Computed values

Task: estimate the evGW0 from PBE result for LiCaH3 [Pm-3m].
Answer: minimum vertical QP gap in eigenvalue-only self-consistent GW with fixed W (evGW0) 5.13 eV

Q: What does PBEsol give for RbLuF₄ [R3̄m]?
A: The ρ_calc is 5.72 g cm⁻³.

Q: What does GW (G₀W₀@PBE) give for NaBr (sodium bromide) [P6₃/mmc] (hexagonal wurtzite as starting point)?
A: The computed band gap is 6.66 eV.
Measurements on NaBr (phase not stated) find a band gap of 7.13 eV (single crystal, 85 K, at zone centre, hydrogenic extrapolation of exciton lines, exciton series limit).

Task: estimate the PBEsol result for LiNi2Be [Fm-3m].
Answer: formation energy from the elements -0.16 eV/atom

Q: What does r2SCAN+U give for Ca₃Mn₂O₅ [C2/m]?
A: The computed min. direct gap is 3.29 eV.

Task: estimate the learned potential, on a structure that it relaxed and DFT didn't result for the (001) surface of WRh₂ [Cmcm].
Answer: N adsorption energy from a machine-learned potential (structure relaxed with the same potential) -1.02 eV, O adsorption energy from a machine-learned potential (structure relaxed with the same potential) -0.78 eV and ΔE_ads(N*) − ΔE_ads(O*) (MLFF energies, MLFF-optimised structures) -0.24 eV

Task: estimate the PBEsol result for ZnSO₄ (zinc sulfate) [I4̄].
Answer: VRH shear modulus G 11.08 GPa, VRH-averaged elastic modulus E 27.85 GPa, elastic modulus C11 33.80 GPa, elastic modulus C12 2.05 GPa and elastic modulus C13 18.79 GPa

Q: What does PET-OMAD-S (machine-learned potential) give for HfZr₂C₃ [I4/mmm] (remark: without LO-TO splitting)?
A: The highest phonon wavenumber at q = 0 (without LO–TO splitting) is 598 cm-1.

Q: What does r2SCAN+rVV10 give for matlockite-type lead fluoroiodide?
A: The ρ_calc is 7.43 g cm⁻³, the formation energy ΔE_cp relative to the most competing phases is -18 meV/atom and the cohesive energy of the solid is 3.50 eV/atom.

Q: What does r2SCAN give for ordered Sc₀.₅In₀.₅N [P4/mmm] ((1,1) superlattice)?
A: The VRH shear modulus G is 126.5 GPa, the VRH-averaged elastic modulus E is 312.8 GPa, the Voigt-Reuss-Hill Poisson ratio ν_VRH is 0.237, the longitudinal wave speed c_L in a polycrystal is 7.550 km s⁻¹, the v_t (polycrystal) is 4.435 km s⁻¹ and the θ_D^el is 637.1 K.

Q: What does r2SCAN give for RbHfF₅ [P2₁2₁2₁]?
A: The volume per atom is 17.1 Å³ per atom.
Measurements on RbHfF5 (P21/c) find a volume of 14.90 Å³/atom (diffraction).

Task: estimate the PET-OMat-S (machine-learned potential) result for ordered Zr₀.₇₅Ti₀.₂₅N [Pm3̄m].
Answer: formation energy from the elements -1.76 eV/atom

Task: estimate the PBEsol result for HfZrO4 [Pc] (at 12 GPa).
Answer: computed band gap 4.38 eV

Q: What does r2SCAN+rVV10 give for SrPb2Cl6 [P31m]?
A: The ρ_calc is 5.20 g cm⁻³, the formation energy ΔE_cp relative to the most competing phases is 9 meV/atom and the cohesive energy of the solid is 3.72 eV/atom.

Q: What does r2SCAN give for YbAg₂Si₂ [I4/mmm]?
A: The magnetization M is 0.00 μB/atom.

Task: estimate the PBE result for Th₉Fe₂As₈ [R3̄m].
Answer: largest site-resolved magnetic moment 1.17 Bohr magnetons, magnetic polarization J 0.04 T, magnitude of the spin polarization at the Fermi level 7 % and energy by which FM order is favored over the best competing order 2 meV per magnetic atom